Within DFT-r2SCAN, HfTi5Bi2 in P4/mmm, no. 123 is found to have a largest atomic moment of 1.06 μB, a magnetisation of 0.00 T, a size of the spin polarisation at Fermi level of 0.00 % and a lead of parallel spins over the best other order of -39 meV per magnetic atom. Within DFT-r2SCAN, Nb2VB6 in R-3m, no. 166 is found to have a largest atomic moment of 1.04 μB, a magnetisation of 0.00 T, a size of the spin polarisation at Fermi level of 0.00 % and a lead of parallel spins over the best other order of -37 meV per magnetic atom. Fe2Ni5Ga in Fmmm, no. 69 was studied in DFT-r2SCAN, where its largest atomic moment equals 3.03 μB, its magnetisation equals 1.09 T, its size of the spin polarisation at Fermi level equals 46 % and its lead of parallel spins over the best other order equals 21 meV per magnetic atom. Ti3RuO8 in Immm was studied in DFT-r2SCAN, where its largest atomic moment equals 1.08 μB, its magnetisation equals 0.00 T, its size of the spin polarisation at Fermi level equals 0.00 % and its lead of parallel spins over the best other order equals -34 meV per magnetic atom. Ni10Ge3O16 in R-3m was studied in r²SCAN+U (remark: the magnetic order is undecided), where its largest atomic moment equals 1.71 μB, its magnetisation equals 0.33 T and its lead of parallel spins over the best other order equals -59 meV per magnetic atom. Within DFT-r2SCAN, Cu2ZnMn5Te8 in P-4m2, no. 115 is found to have a largest atomic moment of 4.35 μB, a magnetisation of 0.57 T, a size of the spin polarisation at Fermi level of 100 % and a lead of parallel spins over the best other order of 18 meV per magnetic atom. Mn2ZrAl in Fm-3m, no. 225 was studied in DFT-r2SCAN, where its largest atomic moment equals 3.37 μB, its magnetisation equals 1.03 T, its size of the spin polarisation at Fermi level equals 26 % and its lead of parallel spins over the best other order equals 55 meV per magnetic atom. Within DFT-r2SCAN, NiRh3O6 in P2/m, no. 10 is found to have a largest atomic moment of 1.45 μB, a magnetisation of 0.16 T, a size of the spin polarisation at Fermi level of 46 % and a lead of parallel spins over the best other order of 5 meV per magnetic atom. Experimentally, Sr2LuRuO6 (P21/c) has an ordered moment of 2.1 μB (powder, for Ru, neutron diffraction). Within DFT-r2SCAN, Sr2LuRuO6 double perovskite is found to have a largest atomic moment of 1.59 μB and a magnetisation of 0.00 T. Sc6SbSe4 in Cmcm, no. 63 was studied in r²SCAN+rVV10, where its largest atomic moment equals 0.07 μB, its magnetisation equals 0.02 T and its size of the spin polarisation at Fermi level equals 7 %. Within r²SCAN+U+rVV10, CoWO4(CO2) in Pc, no. 7 is found to have a largest atomic moment of 2.59 μB, a magnetisation of 0.00 T and a lead of parallel spins over the best other order of -5.5 meV per magnetic atom. CuCdF4 in I4/mcm, no. 140 was studied in r²SCAN+U, where its largest atomic moment equals 0.79 μB, its magnetisation equals 0.00 T and its lead of parallel spins over the best other order equals -1 meV per magnetic atom.